{"formula": "InKS2", "sg": "I-42d, #122", "xc": "HSEsol", "theoretical band-gap energy [eV]": 2.95}
{"formula": "Ti2CO2", "sg": "R-3m, #166", "xc": "r2SCAN+rVV10", "theoretical band-gap energy [eV]": 0.45}
{"formula": "ordered AgTe0.5S1.5", "sg": "P-1, #2", "xc": "hybrid DFT (HSE06)", "theoretical band-gap energy [eV]": 0.94}
{"formula": "CuP2", "sg": "P2_1/c, #14", "xc": "hybrid DFT (HSE06)", "theoretical band-gap energy [eV]": 1.53, "measured": "band gap 1.51 eV (optical absorption edge at room temperature)"}
{"formula": "TiRb2Br4F2", "sg": "I4/mmm, #139", "xc": "hybrid DFT (HSE06)", "theoretical band-gap energy [eV]": 2.70}
{"formula": "Cs5KAs2", "sg": "P4/mmm", "xc": "hybrid DFT (HSE06)", "theoretical band-gap energy [eV]": 0.88}
{"formula": "MnTiLiH6", "sg": "F-43m, #216", "xc": "hybrid DFT (HSE06)", "theoretical band-gap energy [eV]": 2.38}
{"formula": "RbMnCl3", "sg": "Pm-3m", "xc": "DFT (r2SCAN)", "theoretical band-gap energy [eV]": 3.84}